First-principles data

GdNi2Ir3 [#191] / r²SCAN / saturation magnetization: 0.85 T / spin polarization at EF: 1 %
ZrNb2Ga2 [P4/mbm] / r²SCAN / Nb quadrupolar coupling constant CQ (absolute value): 32.5 MHz / highest Nb NQR frequency: 5.33 MHz / gallium electric field gradient (Vzz): -2.40 ×10²¹ V/m² / asymmetry parameter of the electric field gradient at Ga: 0.43 / Ga quadrupolar coupling constant CQ (absolute value): 9.91 MHz / highest Ga NQR frequency: 5.11 MHz
MoZn3 [#123] / r²SCAN+SOC / density of states within about 0.2 eV of the Fermi energy: 0.444 states/eV per atom / average band velocity magnitude at EF: 5.181 10⁵ m/s
Rb2VSe3 [C2/m] / r²SCAN+rVV10 / net spin moment: 0.00 μB per atom
Li2SnN2 [P-3m1] / HSE / calculated minimum direct band gap: 3.44 eV / calculated band gap in the presence of spin-orbit coupling: 3.18 eV / calculated min. direct gap (incl. SOC): 3.44 eV
Zr20.3Hf13O66.7 glass / r²SCAN (remark: a learned potential made the glass) / static k value: 21.067
SrPdPt2O6 [#65] / r²SCAN + SOC (remark: The undoped crystal's own electrons and holes change the coefficient by 10 μV/K or more up to 10¹⁸ per cm³ at 300 K, up to 10²⁰ at 600 K and up to 10²⁰ at 900 K, and the second set's often at heavier doping and lower temperature too. Those values hang on the gap, and on giving electrons and holes the same relaxation time. r2SCAN usually makes a gap too narrow. HSE06 gives these bands a gap of 1.67 eV) / intrinsic Seebeck coefficient along the a axis at 300 K: 177 μV K⁻¹ / intrinsic Seebeck coefficient along the a axis at 600 K: 132 μV K⁻¹ / intrinsic Seebeck coefficient along the a axis at 900 K: 144 μV K⁻¹ / undoped thermopower at 300 K with ∇T along b: -395 μV K⁻¹ / undoped thermopower at 600 K with ∇T along b: -259 μV K⁻¹ / undoped thermopower at 900 K with ∇T along b: -224 μV K⁻¹
ZrCu2In [#225] / PET-OMAD-S (machine-learned potential) / cell volume per atom: 15.9 Å³ per atom; vs experiment: volume 16.15 Å³/atom (diffraction)